Calculated properties

ordered Na$_{0.75}$Li$_{0.25}$Br (P-43m, No. 215) by PBE → static dielectric constant ε$_0$ 4.2
magnesium-doped CuGaO$_2$ with a dopant concentration of 10^18.5 cm⁻³, grown at 500 °C with anion and copper shares of 0.8 and 0.5 respectively by VASP (PBEsol) → log10 p (cm^-3) 18.80
Ga$_4$LuNi (Cmcm, No. 63) by r2SCAN → ρ 8.70 g/cm^3, energy above the lowest-energy combination of other phases -2 meV per atom, crystal binding energy relative to isolated atoms 3.90 eV per atom, electronic density of states at the Fermi level N(E$_F$) 0.27 per eV per atom
Ba$_2$Cu$_2$O$_3$ (C2/m, No. 12), N$_\text{O}$ defect by r2SCAN, against HSE06's band edges → min(E$_T$ − E$_V$, E$_C$ − E$_T$) for the deepest defect level 1.32 eV, donor depth below E$_c$ 2.34 eV, acceptor ionization energy 2.20 eV
gallium(II) sulfide (R-3m, No. 166), biaxially strained by +2.4% in the (0001) plane by PBE+D3(BJ) → cell parameter a 3.703 angstrom, lattice constant c 22.67 angstrom; vs measured: unstrained GaS (3-layer polytype, R-3m): a = 3.605, c = 23.45 Å (powder X-ray diffraction)
ordered AlAs$_{0.5}$Sb$_{0.5}$ (P-4m2, No. 115), +2.4% [001] uniaxial strain, lateral dimensions fixed by PBEsol → average nearest-neighbour interatomic distance 2.555 angstrom, shortest bond length from As to its first coordination sphere 2.522 angstrom, longest center-to-vertex distance in the As coordination polyhedron 2.522 angstrom
NbO$_6$V$_3$ (R3, No. 146) by r2SCAN+U → net magnetization 0.20 μB per atom
AuNa$_3$O (Pm-3m, No. 221) by r2SCAN → m$_e$* 0.29 m0
Al$_2$CaSe$_4$ (Cccm, No. 66) by r2SCAN → E$_{form}$ -1.40 eV per atom
YPd5Al2 (I4/mmm) by r2SCAN → net magnetization 0.00 μB per atom
Cl$_6$Rb$_2$Si (Fm-3m, No. 225) by r2SCAN+rVV10 → net magnetization 0.00 μB per atom
β-Si3N4 (P63/m) by r2SCAN (remark: without LO-TO splitting) → highest optical phonon frequency at Γ 1068 1/cm; vs measured: highest zone-centre phonon = 1047 cm⁻¹ (Raman)
AgBiCs$_2$F$_6$ (Fm-3m, No. 225) by r2SCAN+rVV10 → ρ 5.78 g/cm^3, energy above the lowest-energy combination of other phases 17 meV per atom, crystal binding energy relative to isolated atoms 3.78 eV per atom
CdCrO4 (Cmcm) by r2SCAN → Fröhlich coupling constant for electrons 4.29, E$_b$ of the large electron polaron 208.7 meV, Fröhlich α$_h$ 3.03, large hole polaron binding energy 141.7 meV, mean longitudinal optical phonon energy ħω_LO 45 meV, electronic dielectric constant used for the polaron calculation 3.87
beta-BaCu$_4$S$_3$ by r2SCAN+rVV10 → E$_{form}$ -0.80 eV per atom
PbRbS$_3$Tl$_3$ (P2$_1$/m, No. 11) by r2SCAN+rVV10 → E$_{form}$ -0.66 eV per atom
Br$_2$H$_2$Th (P6$_3$mc, No. 186) by optB86b-vdW → E$_{form}$ -1.20 eV per atom
Sb$_4$Sn$_5$Te$_3$ (P3m1, No. 156), wavelength: 633, thickness: 10 by r2SCAN, from the optical spectrum → conduction-electron plasma energy 4.26 eV
KO$_4$SrTa (Cmcm, No. 63) by r2SCAN → calculated E$_{gap}$ 3.26 eV
barium hexafluorohafnate (P4$_2$/mcm, No. 132) by r2SCAN → volume 17.0 Å³/atom
B$_2$Co$_2$LaN (I4/mmm, No. 139) by r2SCAN → unscreened plasma frequency ω$_p$ from the r²SCAN functional 2.79 eV, ρ(300 K) for 8 nm × 8 nm wire from r2SCAN 42.1 μΩ-cm, Ziman resistivity ρ$_e$-ph at T = 77 K (r²SCAN) 2.55 μΩ-cm, phonon-limited temperature coefficient of resistivity α (300 K) 0.43 % per K, r2SCAN Drude scattering time τ at 300 K 27.7 fs, r2SCAN electrical resistivity anisotropy ratio (max/min) 1.26
RaBaH4 (Pmc21) by HSE06 → calculated E$_{gap}$ 3.68 eV
Lu$_4$O$_{12}$Ti$_3$ (R-3, No. 148), pressure: 16 GPa by r2SCAN → cell parameter a 5.302 angstrom, lattice constant c 24.00 angstrom, ρ 8.829 g/cm^3, average nearest-neighbour interatomic distance 1.952 angstrom, shortest bond length from O to its first coordination sphere 1.875 angstrom, longest center-to-vertex distance in the O coordination polyhedron 2.183 angstrom
Cu$_3$Te$_{12}$Zr$_5$ (P-3m1, No. 164) by PBEsol → volume 26.8 Å³/atom